Laboratory data

Experiment gives RbCl (Fm-3m, Z = 4, diffraction) a conventional cell volume of 284.8 Å³. Experiment gives NaErO2 (R-3m, hexagonal axes, 12 atoms per cell, diffraction) a conventional cell volume of 164.6 Å³. Experiments find that W5Si3 (W5Si3 type, I4/mcm, Z = 4) has a conventional cell volume of 458 Å³. Experiments find that Cr (α cI2, Im-3m, 2 atoms per cell) has a conventional cell volume of 24 Å³. Experiment gives TiCuSn (P63mc, Z = 2, powder) a conventional cell volume of 100.8 Å³. Experiments find that CaPt2 (C15 Cu2Mg type, Fd-3m, 24 atoms per cell) has a conventional cell volume of 444 Å³. Experiments find that PuTeSO7 (P21/c, Z = 4, 100 K, diffraction) has a conventional cell volume of 526.1 Å³. Experiment gives PbClF (P4/nmm, Z = 2) a conventional cell volume of 122.4 Å³. Experiment gives CrNiP (Pnma, 12 atoms per cell, 298 K, powder X-ray diffraction) a conventional cell volume of 139.5 Å³. Experiments find that Re24Ti5 (A12, I-43m, Z = 2) has a conventional cell volume of 881.1 Å³. Experiments find that CoTe2 (CdI2 type (C6), P-3m1, 3 atoms per cell) has a conventional cell volume of 67.3 Å³. Experiments find that CsI (CsCl structure, Pm-3m, 2 atoms per cell, 299 K) has a conventional cell volume of 95.31 Å³. Experiment gives BPS4 (I222, Z = 2, diffraction) a conventional cell volume of 265.8 Å³. Experiment gives CoO (P63mc, 4 atoms per cell, powder) a conventional cell volume of 47.42 Å³. Experiments find that TaSi2 (hexagonal, P6222, 9 atoms per cell) has a conventional cell volume of 129.9 Å³. Experiment gives Rb4LiH3Se4O16 (P41, 112 atoms per cell, diffraction) a conventional cell volume of 1844 Å³. Experiments find that LiVCuO4 (Imma, Z = 4, X-ray diffraction) has a conventional cell volume of 286.4 Å³. Experiments find that Sm (9R, R-3m, 9 atoms per cell, hexagonal axes) has a conventional cell volume of 298.1 Å³. Experiment gives Sr2F2Fe2OS2 (tetragonal layered oxychalcogenide, I4/mmm, Z = 2, 300 K, neutron powder diffraction) a conventional cell volume of 293.1 Å³. Experiments find that Co4Hf2P3 (hP36, P-62m, 36 atoms per cell) has a conventional cell volume of 456.3 Å³. Experiments find that K2PtCl6 (Fm-3m, 36 atoms per cell, 98 K, diffraction) has a conventional cell volume of 906.5 Å³. Experiment gives K3H2S2NO7 (P-1, Z = 2, diffraction) a conventional cell volume of 422 Å³. Experiments find that GdCoSi (P4/nmm, 6 atoms per cell, powder X-ray diffraction) has a conventional cell volume of 106.6 Å³. Experiment gives Co5Ge7 (Co5Ge7 type (tI24), I4mm, Z = 2, X-ray powder diffraction) a conventional cell volume of 339.1 Å³.